Simulation summary

Q: What does HSE06+D3 give for CdLa2Se4 in #122?
A: The calculated minimum direct band gap is 2.07 eV, the crystal density is 6.78 g/cc and the formation energy ΔE_cp relative to the most competing phases is 61 meV per atom.
Experimentally, CdLa2Se4 (Th3P4 type, I-43d) has a density of 6.5 g/cm³.

Task: estimate the hybrid DFT (HSE06) result for Ba2Mo2O7Br2 in C2/m.
Answer: calculated minimum direct band gap 0.47 eV, crystal density 4.81 g/cc and formation energy ΔE_cp relative to the most competing phases 167 meV per atom

Task: estimate the hybrid DFT (HSE06) result for Na2(NO2)(NO3) in C2.
Answer: calculated minimum direct band gap 4.69 eV

Q: What does hybrid DFT (HSE06) give for Tl2Si2Te5 in C2/c?
A: The calculated minimum direct band gap is 1.33 eV.

Q: What does hybrid DFT (HSE06) give for EuPO3 in #149?
A: The calculated minimum direct band gap is 3.18 eV.

Q: What does DFT (r2SCAN) give for SrLa4Ti4O15 in P321?
A: The calculated minimum direct band gap is 3.19 eV.
When SrLa4Ti4O15 (P-3c1) is measured, the band gap is 3.82 eV (powder, diffuse reflectance onset).

Q: What does hybrid DFT (HSE06) give for Ag2RbCl3 in #71?
A: The calculated minimum direct band gap is 3.65 eV and the crystal density is 4.06 g/cc.

Task: estimate the hybrid DFT (HSE06) result for ReZn2KN4 in #121.
Answer: calculated minimum direct band gap 1.74 eV

Task: estimate the DFT (r2SCAN) result for ZrO2 in #62.
Answer: calculated minimum direct band gap 4.81 eV
Experiment gives ZrO2 (monoclinic, P21/c) a smallest direct gap of 5.3 eV (electron energy loss spectroscopy).

Q: What does hybrid DFT (HSE06) give for vacancy-ordered double perovskite PdRb2Br6?
A: The calculated minimum direct band gap is 1.28 eV.

Task: estimate the hybrid DFT (HSE06) result for LiTiRuSb in F-43m.
Answer: calculated minimum direct band gap 2.10 eV

Q: What does hybrid DFT (HSE06) give for Rb2SeBr2Cl4 in #139?
A: The calculated minimum direct band gap is 3.07 eV.

Q: What does hybrid DFT (HSE06) give for vacancy-ordered double perovskite Cs2TeI6?
A: The calculated minimum direct band gap is 2.07 eV.

Task: estimate the hybrid DFT (HSE06) result for Cs3As2Cl9 in #164.
Answer: calculated minimum direct band gap 3.20 eV

Q: What does hybrid DFT (HSE06) give for Bi2Ba2K3H in #119?
A: The calculated minimum direct band gap is 0.92 eV.

Task: estimate the hybrid DFT (HSE06) result for MgBe4S5 in C2.
Answer: calculated minimum direct band gap 4.12 eV

Task: estimate the DFT (r2SCAN) result for LuBO3 in #14.
Answer: calculated minimum direct band gap 5.27 eV

Task: estimate the hybrid DFT (HSE06) result for PdK2As2 in #63.
Answer: calculated minimum direct band gap 1.59 eV

Q: What does hybrid DFT (HSE06) give for LiKO in #129?
A: The calculated minimum direct band gap is 3.31 eV.

Task: estimate the hybrid DFT (HSE06) result for cubic NO2 in #204.
Answer: calculated minimum direct band gap 4.45 eV

Q: What does hybrid DFT (HSE06) give for BiBO3 in #40?
A: The calculated minimum direct band gap is 4.61 eV.

Q: What does hybrid DFT (HSE06) give for ZrAg2Cs2Te4 in #21?
A: The calculated minimum direct band gap is 2.32 eV.

Q: What does hybrid DFT (HSE06) give for ThAuTlTe3 in #63?
A: The calculated minimum direct band gap is 1.54 eV.

Task: estimate the HSE06+D3 result for Ni2SeBr2 in #164.
Answer: calculated minimum direct band gap 2.83 eV and crystal density 5.92 g/cc